Simulation summary

AuScO2 [R-3m] by r2SCAN meta-GGA -> mean on site force constant (Au) 167 N/m, mean on site force constant (Sc) 223 N/m, mean on site force constant (O) 203 N/m
CaAl2Si2 [No. 139] by r2SCAN meta-GGA -> density 2.64 g/cm³, energy above competing phases 117 meV/atom, cohesive energy 3.97 eV/atom, states at Fermi level 0.28 per eV per atom
HfZrC [C2/m] by r2SCAN meta-GGA -> elastic constant (C46) 14.2 GPa
Rb2Ba3Br8 [No. 12] by r2SCAN+rVV10 shifted to the HSE06 gap -> onset of direct absorption at 1 per μm 5.82 eV, theoretical onset above band gap 0.15 eV, onset of direct absorption at 10 per μm 6.25 eV, direct absorption at 589 nm 0.00 per μm, efficiency of an ideal solar cell 0.5 μm thick by direct absorption 0.0 %
Mg2GeO4 [Fd-3m], Sb on Ge's site, in the growth that favours it most by r2SCAN with HSE06 band edges -> formation energy with Fermi level at valence band top (charge +1) -2.37 eV, formation energy with Fermi level at valence band top (charge 0) 1.39 eV, formation energy with Fermi level at valence band top (charge -1) 5.94 eV
Rb3IO5 [No. 63] by r2SCAN shifted to the HSE06 gap -> refractive index at 589 nm (along a) 1.71, refractive index at 589 nm (along b) 1.68, refractive index at 589 nm (along c) 1.70
LiBaB3S6 [No. 9], mobile holes (h⁺) by HSE06 + spin-orbit coupling -> Seebeck coefficient at 900 K (doping 1e+18 per cm³) 758 μV/K, Seebeck coefficient at 900 K (doping 1e+19 per cm³) 559 μV/K, Seebeck coefficient at 900 K (doping 1e+20 per cm³) 361 μV/K, Seebeck coefficient at 900 K (doping 1e+21 per cm³) 163 μV/K
BiSiTe3 [No. 148], Sb_Te, in the growth environment that most promotes this defect by r2SCAN+rVV10 with HSE06 band edges -> formation energy with Fermi level at valence band top (charge 0) 0.89 eV, formation energy with Fermi level at valence band top (charge -1) 0.90 eV
Ta3VO8 [No. 8] by r2SCAN+U -> states at the Fermi level per eV per atom of its element (Ta 5d) 0.30, states at the Fermi level per eV per atom of its element (V 3d) 0.038, states at the Fermi level per eV per atom of its element (O 2p) 0.023
La4Cu3Ag [No. 25] by r2SCAN meta-GGA -> elastic constant (C44) 14.1 GPa, elastic constant (C55) 5.6 GPa, elastic constant (C66) 15.1 GPa
Ba2Mg2P3 [C2/m], (10-1) surface, ending in Mg over BaP by r2SCAN+rVV10 -> tensile surface stress averaged over directions 0.5 N/m
hexagonal lithium peroxide, (0001) plane strained biaxially by +1.6% by DFT-LDA -> volume 7.9 Å³ per atom [measured: unstrained LiO (P63/mmc): volume = 8.37 Å³/atom (diffraction)]
Al8Si [No. 139], (1 0 1) face, film thickness 10.8 Å by HSE12 -> work function 4.30 eV
C10H14CoN2O10P2 [No. 14] by r2SCAN+rVV10 -> volume 9.7 Å³ per atom
Hf2NbCo [No. 123] by r2SCAN meta-GGA -> absorption of a small sphere in water (400 to 700 nm) 15 μm²/μm³, absorption of a small sphere in water (700 to 1350 nm) 4.2 μm²/μm³
V2Rh3Pt4 [No. 12] by r2SCAN meta-GGA -> field gradient Vzz (V) 0.83 ×10²¹ V/m², field gradient's asymmetry (V) 0.97, quadrupole coupling size (V) 1.04 MHz, highest NQR line (V) 0.201 MHz
CaIr4Zn8 [No. 139] by r2SCAN meta-GGA -> shear modulus 61 GPa, Young's modulus 158 GPa
KV(SO4)2 [No. 12] by r2SCAN + spin-orbit coupling -> magnetic anisotropy constant 0.018 MJ/m³, magnetic anisotropy energy 0.019 meV per magnetic atom
Rb3K2IrO6 [No. 12] by r2SCAN meta-GGA -> mean Bader basin volume (Rb) 24.8 Å³, mean Bader basin volume (K) 18.7 Å³, mean Bader basin volume (Ir) 10.5 Å³, mean Bader basin volume (O) 15.2 Å³
Ca5FeO6 [No. 12] by HSE06 hybrid DFT -> electronic permittivity 3.55, refractive index 1.88, birefringence 0.006, reflectance below the gap 0.094, electronic polarisability 17.3 Å³ per formula unit
ordered AgIn0.5Al0.5Te2 [No. 82], Ni_In, in the growth environment that most promotes this defect by r2SCAN+rVV10 with HSE06 band edges -> formation energy with Fermi level at valence band top (charge +2) 1.74 eV, formation energy with Fermi level at valence band top (charge +1) 1.29 eV, formation energy with Fermi level at valence band top (charge 0) 1.11 eV, formation energy with Fermi level at valence band top (charge -1) 1.64 eV, formation energy with Fermi level at valence band top (charge -2) 3.21 eV, formation energy with Fermi level at valence band top (charge -3) 5.63 eV
Pd2PtAg9 [P4/mmm] by r2SCAN meta-GGA -> interband ε2 (0.5 eV) 7.4, interband ε2 (0.75 eV) 8.7, interband ε2 (1 eV) 12, interband ε2 (1.25 eV) 11, interband ε2 (1.5 eV) 15, interband ε2 (2 eV) 11
CaRhAl4 [No. 51] by r2SCAN meta-GGA -> shear modulus 55.2 GPa, Young's modulus 136 GPa, Poisson ratio 0.23, density 3.77 g/cm³, hydrostatic bulk modulus 83.3 GPa, universal anisotropy index 0.44
Li2Co(PO4)F [No. 62] by r2SCAN+U -> volume 10.0 Å³ per atom [measured: volume = 10.08 Å³/atom (293 K, diffraction)]
3R-cuprous ferrite by B3LYP (remark: without LO-TO splitting) -> highest zone-center phonon frequency 672 cm⁻¹ [measured: highest zone-centre phonon = 692 cm⁻¹ (delafossite 3R rhombohedral, single crystal, 300 K, polarized micro-Raman)]
La2Pd4InAl3 [C222], neutral Pd vacancy (site 2 of 3), 30-atom cell by r2SCAN meta-GGA -> mean outward shift of the defect site's first shell of neighbours -0.246 Å, largest shift of a host atom 0.261 Å
Ti3Au2Zn4 [No. 12] by r2SCAN meta-GGA -> states at the Fermi level per eV per atom of its element (Ti 3d) 1.15, states at the Fermi level per eV per atom of its element (Au 5d) 0.082, states at the Fermi level per eV per atom of its element (Zn 3d) 0.015
MnAl2I4Br4 [No. 12] by r2SCAN+U+rVV10 -> electron mass (along a) 0.93 m_e, electron mass (along b) 1.3 m_e, electron mass (normal to the ab plane) 1.6 m_e
Rb2GeO2Se [C2/m] by r2SCAN+rVV10 -> energy above hull 51 meV/atom, cohesive energy 3.97 eV/atom, density 3.97 g/cm³
La8As3TeSe4 [R-3m] by r2SCAN+rVV10 -> band centre from the Fermi level (filled shells, Se 4p) -4.26 eV
MgZr2 [No. 166], (0001) face by r2SCAN meta-GGA (remark: on the Zr side of (0001), next to Zr) -> energy of H2's fragments side by side in r2SCAN -2.19 eV
NaLiTeO4 [No. 82] by PET-OMAD-S (machine-learned potential) -> lowest optical phonon at the zone centre (negative if imaginary) 144.7 cm⁻¹